r2SCAN+rVV10 with HSE06 band edges predicts that ZrSi2(010) deposited on CaZnF4(001) (remark: this method failed a lab check: a barrier's change between two metals on one substrate) has an electron barrier of 0.34 eV and a hole barrier of 7.49 eV.

r2SCAN with HSE06 band edges gives Ta_Na in natrotantite (Ta4Na2O11) (remark: further charges may be stable) a zero phonon line (hole capture at charge +3) of 4.01 eV.

DFT-r2SCAN gives IrNiZrMg [F-43m] a states at Fermi level with spin-orbit coupling of 0.62 per eV per atom and a cohesive energy with spin-orbit coupling of 5.14 eV/atom.

r2SCAN+D3(BJ) predicts that C5FeO5 [C2/c] (1.5 GPa) (remark: doubtful) has a hole mass (harmonic mean over directions) of 5.580 m_e.

GW (G₀W₀@PBE) gives ZnMgO2 [P-6m2] (4.5 GPa) a theoretical smallest direct gap of 3.934 eV. Experimentally, ZnMgO2 (alloy, P63mc) has a band gap of 4.5 eV (film).

r2SCAN+rVV10 gives RbSeH·H2O [Cmc21] a hole mass (along a) of 1.3 m_e, a hole mass (along c) of 2.5 m_e and a hole mass (along b) of 12 m_e.

r2SCAN+rVV10 predicts that SnBa3Te4 [P4/mmm] has a theoretical band gap of 1.15 eV.

DFT-HSE06 gives WNb5 [C2/m] a lowest optical phonon at the zone centre (negative if imaginary) of 128.1 cm⁻¹.

DFT-r2SCAN predicts that Sn2Pb3SeTe4 [R-3m] ((11-20) plane strained biaxially by -0.8%) (remark: without LO-TO splitting) has a highest zone-center phonon frequency of 138 cm⁻¹.

r2SCAN+rVV10 gives Np3NaRb2S8 [Pc] a formation energy of -1.65 eV per atom.

rVV10 gives NbS2 [R-3m] a lowest optical phonon at the zone centre (negative if imaginary) of 201.1 cm⁻¹.

r2SCAN+rVV10 and r2SCAN predicts that CdTl4I6 [P4/mnc] has a mean longitudinal polar phonon of 11 meV.